DFT results

* LiOH [P4/nmm]: B3LYP computed smallest valence-to-conduction band separation at the same k-point 5.98 eV
* Al2BiSb [Pna21]: r²SCAN+rVV10 computed smallest valence-to-conduction band separation at the same k-point 0.98 eV
* C18H14ClN3 [P-1]: r²SCAN+rVV10 computed smallest valence-to-conduction band separation at the same k-point 2.18 eV
* In6S7 (hexaindium heptasulfide) [P21/m]: LAK computed smallest valence-to-conduction band separation at the same k-point 0.95 eV [experimental value: band gap 0.75 eV (intrinsic dark conductivity)]
* HfTiSi2O8 [I-4m2]: HSE computed smallest valence-to-conduction band separation at the same k-point 4.38 eV, computed band-gap energy (incl. SOC) 4.24 eV, computed minimum direct band gap with spin-orbit coupling 4.38 eV
* CuPt2TiO7 [P-1]: r²SCAN+U computed smallest valence-to-conduction band separation at the same k-point 1.19 eV
* Te17Se12 [P1]: HSE computed smallest valence-to-conduction band separation at the same k-point 1.03 eV, computed band-gap energy (incl. SOC) 0.88 eV, computed minimum direct band gap with spin-orbit coupling 0.92 eV
* Na4PdP2S8 [P-1]: HSE computed smallest valence-to-conduction band separation at the same k-point 2.77 eV, computed band-gap energy (incl. SOC) 2.74 eV
* KSmO2 [R-3m]: HSE (remark: 4f levels left out) computed smallest valence-to-conduction band separation at the same k-point 5.42 eV, computed band-gap energy (incl. SOC) 5.22 eV
* half-Heusler ScPdSb: GW (G0W0 from r²SCAN) computed smallest valence-to-conduction band separation at the same k-point 1.26 eV, Z(VBM) 0.74, quasiparticle residue at the bottom of the conduction band 0.74, computed minimum direct band gap with spin-orbit coupling 1.21 eV
* Na8Al6Si6O25 [R3]: HSE computed smallest valence-to-conduction band separation at the same k-point 3.23 eV, mass per unit volume 2.18 g/cm3, decomposition energy (negative if stable) 48 meV atom⁻¹
* Gd2Si2O7 [C2/m]: HSE computed smallest valence-to-conduction band separation at the same k-point 6.39 eV, computed band-gap energy (incl. SOC) 6.28 eV